DFT results

| Crystal | Space group | System | Theory | Remark | Result | experiment |
|---|---|---|---|---|---|---|
| Be2SiS4 | #121 | - | r2SCAN | - | high-frequency dielectric constant 5.16; minimum optical phonon frequency at q = 0 191 cm^-1; top of the phonon spectrum at Γ with the LO–TO correction applied 623 cm^-1; mean polar phonon frequency 443 cm^-1 | - |
| KOsF6 | #148 | - | r²SCAN+rVV10 | - | ρ 5.11 g/cm^3; formation energy with respect to competing phases -148 meV per atom; atomization energy per atom 4.28 eV atom⁻¹ | - |
| Na3PS4 | #217 | - | r²SCAN+rVV10 | without LO-TO splitting | highest-frequency Γ mode without LO–TO splitting 523 cm^-1 | Na3PS4 (P-421c): highest zone-centre phonon 570 cm⁻¹ (powder, 100 K, Raman) |
| demicheleite-(Cl) (BiSCl) | - | - | HSE06 | - | calculated E_gap 2.5 eV | band gap 1.89 eV (experimental value quoted from Springer Materials) |
| MgF2 | P-31m | - | PET-OMAD, quasi-harmonic to first order (on a structure that the potential relaxed and DFT didn't) | - | average linear thermal expansion coefficient at room temperature (machine-learning potential) 11.0 10⁻⁶/K; mean α_L (ML potential, 300–1000 K) 13.1 10⁻⁶/K; axial thermal expansivity along a at room temperature using a machine-learned force field 12.6 10⁻⁶/K; linear thermal expansion coefficient along the b axis at room temperature from a machine-learned potential 12.6 10⁻⁶/K; thermal expansion coefficient along the c axis at room temperature from a machine-learned potential 7.7 10⁻⁶/K | MgF2 (P42/mnm): linear thermal expansion coefficient 11.5 10⁻⁶/K (ceramic, 293 to 773 K, hot-pressed), linear thermal expansion coefficient 9.4 10⁻⁶/K (single crystal, in the basal plane, 300 K); MgF2 (sellaite, P42/mnm): linear thermal expansion coefficient 14 10⁻⁶/K (along c, 310 K) |
| IrO2 | #136 | - | r2SCAN | - | product of resistivity and electron mean free path along the c direction 16.12 10⁻¹⁶ Ω m² | - |
| full-Heusler Ru2TiGa | - | - | r2SCAN | - | shear modulus G 98.7 GPa; Young modulus 259 GPa | - |
| VSeCl | #109 | - | r2SCAN | - | ρ 4.18 g/cm^3; atomization energy per atom 4.07 eV atom⁻¹ | - |
| CdCl2-type CdBr2 | R-3m | sheet, 2 layers | CHGNet 0.3.0+D3(BJ) (machine-learned potential) | - | cleavage energy E_cl 0.2 J m⁻² | - |
| CaC2 | #139 | +0.8% biaxial strain parallel to (100) | PET-OMAD-S (machine-learned potential) | - | lowest q = 0 optical phonon frequency ν_opt (minus sign if imaginary) 221.1 cm^-1 | - |
| SrPdGe3 | I4mm | - | r2SCAN | - | volume per atom 21 Å3/atom | - |
| MgGe2 | #63 | - | r2SCAN | - | magnetic moment 0.0 μ_B/atom | - |